Calculated properties

Task: estimate the DFT-r2SCAN result for YS (Fm-3m, #225) (at the lattice parameters of LaS).
Answer: DOS near E_F (about ±0.2 eV) 0.572 states/eV per atom, average electron speed at the Fermi level 7.249 10⁵ m/s, G_VRH 24.83 GPa, E_VRH 61.21 GPa, elastic modulus C11 86.90 GPa and elastic modulus C12 13.82 GPa
Experimentally, unstrained YS (Fm-3m) has a Young's modulus of 125.5 GPa (single crystal, isotropic average of ultrasonic single-crystal elastic constants), a C11 of 250 GPa and a C12 of 20 GPa. Experimentally, unstrained YS (NaCl type, Fm-3m) has a shear modulus of 48.88 GPa (polycrystal).

Task: estimate the DFT-PBEsol result for Rb2PdF5 (P4/mmm).
Answer: wavenumber of the lowest-lying optical phonon at the Brillouin zone centre (negative if imaginary) 48.05 cm-1

Q: What does the study of adsorption in HSE06+D4 (starting from r2SCAN's structures) give for the Ca4Au3Ga (001) surface (Pmm2, #25)?
A: The ΔE_ads(CO) at the HSE06-D4 level is -0.91 eV.

Q: What does DFT-r2SCAN give for Pt3Ge (C2/m, #12)?
A: The interband imaginary permittivity ε″ at 0.5 eV is 53, the interband imaginary permittivity ε″ at 0.75 eV is 37, the interband imaginary permittivity ε″ at 1 eV is 32, the interband imaginary permittivity ε″ at 1.25 eV is 31, the interband imaginary permittivity ε″ at 1.5 eV is 34 and the interband imaginary permittivity ε″ at 2 eV is 32.

Task: estimate the r2SCAN+U result for CaNi2O4 (P2/c).
Answer: modulus of rigidity 58.4 GPa, Young's modulus E 154 GPa, transverse contraction ratio 0.32, ρ 4.71 g/cm3, K 138 GPa and Ranganathan–Ostoja-Starzewski anisotropy index 1.3

Task: estimate the r2SCAN+rVV10 result for the AgTe5 (100) surface (Cmcm, #63).
Answer: work function φ 4.97 eV

Task: estimate the DFT-r2SCAN result for Sr3Mg2Zn7 (R-3m, #166).
Answer: ratio of absorption cross-section to particle volume for a small sphere suspended in water at wavelengths of 400 to 700 nm 25 μm²/μm³ and ratio of absorption cross-section to particle volume for a small sphere suspended in water at wavelengths of 700 to 1350 nm 2.9 μm²/μm³

Task: estimate the DFT-r2SCAN result for Ba2LaSbO6 (R-3, #148).
Answer: average phonon frequency of the Ba atoms 91 cm-1, average phonon frequency of the La atoms 154 cm-1, average phonon frequency of the Sb atoms 243 cm-1 and average phonon frequency of the O atoms 364 cm-1

Task: estimate the r2SCAN+U result for Na5Ca3Sb2O10 (P1, #1).
Answer: magnetization M 0.00 μ_B/atom

Q: What does DFT-HSE06 give for Cs6RuF12 (R-3, #148)?
A: The theoretical band gap in one spin channel is 4.91 eV.

Task: estimate the DFT-r2SCAN result for YPt2Zn2 (P2_1/m, #11).
Answer: plasma frequency 4.36 eV, Fermi velocity v_F (rms) 5.78 ×10⁵ m/s, electrical resistivity times electron MFP 16.0 ×10⁻¹⁶ Ω m², minimum unscreened plasma frequency 3.21 eV, ω_p,max 5.28 eV and ρλ along the most favorable axis 11.6 ×10⁻¹⁶ Ω m²

Task: estimate the DFT-r2SCAN result for Rb2AlH5 (P4/mmm, #123).
Answer: m_e* (∥ ab) 0.55 m0 and effective electron mass in the c direction 0.51 m0

Task: estimate the r2SCAN+rVV10 result for Na3BiO(OH)4·2H2O (P-1).
Answer: 6s orbital population per Bi atom (occupied states) 1.7, bismuth 6s band centre (filled states only, valence band top at zero) -7.88 eV, 6p orbital population per Bi atom (occupied states) 1.5, bismuth 6p band centre (filled states only, valence band top at zero) -2.83 eV, 2p orbital population per O atom (occupied states) 5.1 and oxygen 2p band centre (filled states only, valence band top at zero) -2.68 eV

Task: estimate the r2SCAN shifted to the HSE06 gap result for PrEr3S6 (P2_1/m, #11).
Answer: refractive index for 589 nm light polarised at an angle of 9° to the a-axis 2.64, index of refraction along b at a wavelength of 589 nm 2.67 and refractive index at 589 nm approximately along c* 2.68

Q: What does DFT-r2SCAN give for YNi4Ge (Cmmm)?
A: The interband imaginary permittivity ε″ at 0.5 eV is 100, the interband imaginary permittivity ε″ at 0.75 eV is 62, the interband imaginary permittivity ε″ at 1 eV is 43, the interband imaginary permittivity ε″ at 1.25 eV is 31, the interband imaginary permittivity ε″ at 1.5 eV is 22 and the interband imaginary permittivity ε″ at 2 eV is 17.

Task: estimate the DFT-HSE06 result for Zn vacancy in CaZn3O4 (Cm) (site 2a at 0.24 0 0.89) (remark: further charges may be stable).
Answer: transition level ε(+2/+4) measured from the VBM 0.05 eV, transition level ε(+2/+4) measured down from the CBM 2.97 eV, transition level ε(0/+2) measured from the VBM 0.84 eV, transition level ε(0/+2) measured down from the CBM 2.18 eV, transition level ε(-2/0) measured from the VBM 1.38 eV and transition level ε(-2/0) measured down from the CBM 1.64 eV

Q: What does r2SCAN+rVV10 give for BaIBr (Pnma, #62) (at a temperature of 300 K)?
A: The heat-carrier mean free path (median) is 10 nm, the κ-weighted median phonon speed is 1.5 km s⁻¹ and the median lifetime of the phonons responsible for heat conduction is 6.3 ps.

Task: estimate the r2SCAN+rVV10 result for Ra3Mg2Sb4 (C2/m, #12).
Answer: ratio of absorption cross-section to particle volume for a small sphere suspended in water at wavelengths of 400 to 700 nm 6.5 μm²/μm³ and ratio of absorption cross-section to particle volume for a small sphere suspended in water at wavelengths of 700 to 1350 nm 1.0 μm²/μm³

Task: estimate the DFT-r2SCAN result for Pd2CuP (Pnma, #62).
Answer: reflectance at 450 nm 46 %, reflectance at 550 nm 47 %, reflectance at 633 nm 52 % and reflectance at 650 nm 53 %

Task: estimate the r2SCAN with HSE06 band edges result for a Te-site vacancy in arsenopyrite-type RuSbTe (remark: further charges may be stable).
Answer: E_ZPL (electron capture, initial charge +1) 0.72 eV, structural relaxation energy after a defect of charge +1 captures an electron 0.10 eV, luminescence peak if a centre of charge +1 captures an electron radiatively 0.62 eV and PL FWHM (300 K, electron capture, initial charge +1) 0.17 eV

Q: What does r2SCAN+rVV10 shifted to the HSE06 gap give for VOF3 (Cm)?
A: The zero-frequency electronic refractive index is 1.85, the electronic contribution to the dielectric constant is 3.43, the index of refraction at 589 nm is 1.89, the double refraction at long wavelengths is 0.183, the birefringence at 589 nm is 0.194 and the Abbe number V_d is 28.

Q: What does HSE06 with spin–orbit coupling give for free holes in Cu2CdSiTe2S2 (Fmm2, #42)?
A: The Seebeck coefficient S at T = 300 K and doping concentration 1e+18 cm⁻³ is 504 μV/K, the Seebeck coefficient S at T = 300 K and doping concentration 1e+19 cm⁻³ is 313 μV/K, the Seebeck coefficient S at T = 300 K and doping concentration 1e+20 cm⁻³ is 162 μV/K and the Seebeck coefficient S at T = 300 K and doping concentration 1e+21 cm⁻³ is 67 μV/K.

Q: What does DFT-r2SCAN give for Rb4TlLa3O8 (R-3m, #166)?
A: The d_NN(Tl–O) is 2.42 Å, the d_NN(La–O) is 2.43 Å and the d_NN(Rb–O) is 2.93 Å.

Task: estimate the r2SCAN+rVV10 result for Rb2Tl3InCl6 (C2/m, #12).
Answer: energy separation between the two highest valence bands 1.02 eV

Task: estimate the r2SCAN+U result for CsCo2PaO6 (Cmcm, #63).
Answer: separation of the two highest valence bands in the VBM spin channel 0.01 eV

Task: estimate the PET-OMAD-S+D3(BJ) (machine-learned potential) result for Ba2Ag2Cd2S5 (C2/m, #12).
Answer: compression modulus 52 GPa

Task: estimate the r2SCAN with HSE06 band edges result for a native N interstitial in Sr3P6O6N8 (P-3, #147) (remark: further charges may be stable).
Answer: transition level ε(-3/-1) measured from the VBM 2.18 eV and transition level ε(-3/-1) measured down from the CBM 3.83 eV

Q: What does r2SCAN+rVV10 give for amorphous Nb67W24Si9 oxide (remark: a learned potential made the glass; the cells have voids)?
A: The harmonic lattice specific heat C_V at 100 K is 0.186 J/(g K), the harmonic lattice specific heat C_V at 150 K is 0.272 J/(g K), the harmonic lattice specific heat C_V at 200 K is 0.339 J/(g K), the harmonic lattice specific heat C_V at 250 K is 0.389 J/(g K), the harmonic lattice specific heat C_V at 300 K is 0.428 J/(g K) and the harmonic lattice specific heat C_V at 400 K is 0.481 J/(g K).

Q: What does DFT-HSE06 give for Al on Si's site next to Ga on Si's site in α-quartz SiO2 (P3221)?
A: The binding energy of the complex (positive means attraction) for (Al_Si–Ga_Si)⁰ formed from Al_Si⁰ + Ga_Si⁰ is 0.59 eV, the binding energy of the complex (positive means attraction) for (Al_Si–Ga_Si)⁻¹ formed from Al_Si⁻¹ + Ga_Si⁰ is 0.71 eV and the binding energy of the complex (positive means attraction) for (Al_Si–Ga_Si)⁻² formed from Al_Si⁻¹ + Ga_Si⁻¹ is -1.30 eV.

Q: What does DFT-r2SCAN give for V2PdPt3 (Cmmm, #65)?
A: The EFG V_zz (V) is 3.41 ×10²¹ V/m², the V NQCC (absolute value) is 4.29 MHz, the frequency of the uppermost V NQR line is 0.918 MHz, the EFG V_zz (Pd) is -4.48 ×10²¹ V/m² and the Pd quadrupolar asymmetry parameter η_Q is 0.70.

Q: What does r2SCAN+rVV10 give for NaCe3Se4 (Pm-3m, #221)?
A: The d_NN(Ce–Se) is 3.00 Å and the d_NN(Na–Se) is 3.00 Å.

Q: What does spin-polarised G0W0 from HSE06 give for Sc2MoN3 (C222, #21) (start: HSE06)?
A: The E(lowest unoccupied d) − E_CBM (G₀W₀/HSE06) is 0.00 eV.